Computed values

According to rev-vdW-DF2, rhombohedral Ga4Al3Sb7 (R3m) has a theoretical direct gap E_g,dir of 0.256 eV.
At the LDA level, orthorhombic ordered Mg0.75Hg0.25S0.75Te0.25 (Pmm2) shows a theoretical direct gap E_g,dir of 1.086 eV.
At the evGW@r2SCAN level, orthorhombic Na3ClI2 (Imm2) shows a theoretical direct gap E_g,dir of 7.126 eV.
According to GGA-PBEsol, α-silver aluminum oxide (+1.5% biaxial (10-10) strain at constant perpendicular cell length) has a theoretical direct gap E_g,dir of 2.791 eV.
At the HSE level, a (11-20) film of BeZnS2 (about 7 Å thick ({110} on the underlying cubic axes), with Se for the outermost S) shows a theoretical direct gap E_g,dir of 4.370 eV.
According to r²SCAN, trigonal Cs6OTe2 (P-3m1) has a theoretical direct gap E_g,dir of 2.144 eV.
At the r2SCAN+D4 level, tetragonal carbon ditelluride (CTe2) (P4_2/mnm) shows a theoretical direct gap E_g,dir of 1.710 eV.
According to GGA-PBEsol, LiNbO3-type zinc metatitanate (-4.5% uniaxial deformation along [0001]) has a theoretical direct gap E_g,dir of 2.949 eV. When unstrained ZnTiO3 (R-3) is measured, the band gap is 3.06 eV.
According to r²SCAN, monoclinic ordered ZnSe0.25S0.5Te0.25 (Cm) (+1.2% uniaxial deformation along [100]) has a theoretical direct gap E_g,dir of 1.176 eV.
At the DD-r2SCANH level, rhombohedral Ga5AlP2As4 (R3) (+3.6% uniaxial deformation along [1-100]) shows a theoretical direct gap E_g,dir of 1.416 eV.
According to TASK, ScBiO3 (R-3) has a theoretical direct gap E_g,dir of 3.573 eV.
At the DD-RSH-CAM level, tetragonal ScAl5N6 (P-4m2) ((110) in-plane biaxial strain of +0.8%) shows a theoretical direct gap E_g,dir of 4.702 eV.
At the r²SCAN level, monoclinic AgSeO2F (P2_1/m) (constrained to the NaSeO2F lattice) shows a theoretical direct gap E_g,dir of 2.448 eV.
According to r2SCAN+D3(BJ), trigonal silver aluminum diselenide (AgAlSe2) (P3m1) (constrained to the AgAlS2 lattice) has a theoretical direct gap E_g,dir of 2.119 eV. Experiment gives unstrained AgAlSe2 (chalcopyrite, I-42d) a band gap of 2.55 eV.
At the DD-r2SCANH level, KLiNb2O6 (R3) shows a theoretical direct gap E_g,dir of 6.917 eV.
At the DSH level, trigonal MgCd2S2Te (P3m1) shows a theoretical direct gap E_g,dir of 1.468 eV.
At the GGA-PBEsol level, Li3SbO4 (P-43n) shows a theoretical direct gap E_g,dir of 2.352 eV.
According to PBEsol+D3(BJ), monoclinic As3N5 (C2/c) has a theoretical direct gap E_g,dir of 1.755 eV.
According to rVV10, LaClBrI (R3m) has a theoretical direct gap E_g,dir of 2.175 eV.
According to r²SCAN, CdO (Fm-3m) (-1.6% biaxial strain in the (001) plane) (remark: doubtful: the gap is so narrow that the bands may be crossed or inverted) has a theoretical direct gap E_g,dir of 1.482 eV. In experiments on unstrained CdO (cubic, Fm-3m), the smallest direct gap is 2.27 eV.
At the HSE level, the (100) surface of MgAg2GeO4 (I-4) (5.0 Å film) shows a theoretical direct gap E_g,dir of 2.547 eV.
According to r2SCANh, hexagonal chromium disilicide has a theoretical direct gap E_g,dir of 1.434 eV. Experiment gives CrSi2 (P6222) a smallest direct gap of 0.67 eV (optical absorption).
At the r2SCAN50+SOC level, triclinic C9H8INO2S (P-1) (under 1.5 GPa) shows a theoretical direct gap E_g,dir of 6.035 eV.
At the HSE level, monoclinic MgGa2Se2Te2 (C2) ((100) in-plane biaxial strain of -1%) shows a theoretical direct gap E_g,dir of 2.373 eV.
According to DD-r2SCANH, ScSbS2F2 (Pmn21) has a theoretical direct gap E_g,dir of 4.382 eV.
According to HISS+SOC, cubic BaZrO3 (Pm-3m) (+3% shear strain between [110] and [001]) has a theoretical direct gap E_g,dir of 5.583 eV. When unstrained BaZrO3 (cubic perovskite, Pm-3m) is measured, the smallest direct gap is 4.86 eV (UV-visible transmittance).
According to LDA, GaAl2P3 (P3m1) has a theoretical direct gap E_g,dir of 2.103 eV.
According to HSE06+D3(BJ), monoclinic C5H8NO3PS (P2_1/c) has a theoretical direct gap E_g,dir of 3.621 eV.
At the GGA-PBEsol level, rhombohedral Ba2ZnSO6 (R-3m) shows a theoretical direct gap E_g,dir of 1.660 eV.
According to HSE, rhombohedral Pb4CdS3Se2 (R3m) has a theoretical direct gap E_g,dir of 0.998 eV.
At the rev-vdW-DF2 level, Sn2PtS6 (C2/m) (-1% biaxial strain in the (001) plane) shows a theoretical direct gap E_g,dir of 1.391 eV.
At the HSE level, tetragonal BeCdSi2P4 (I-4) shows a theoretical direct gap E_g,dir of 2.091 eV.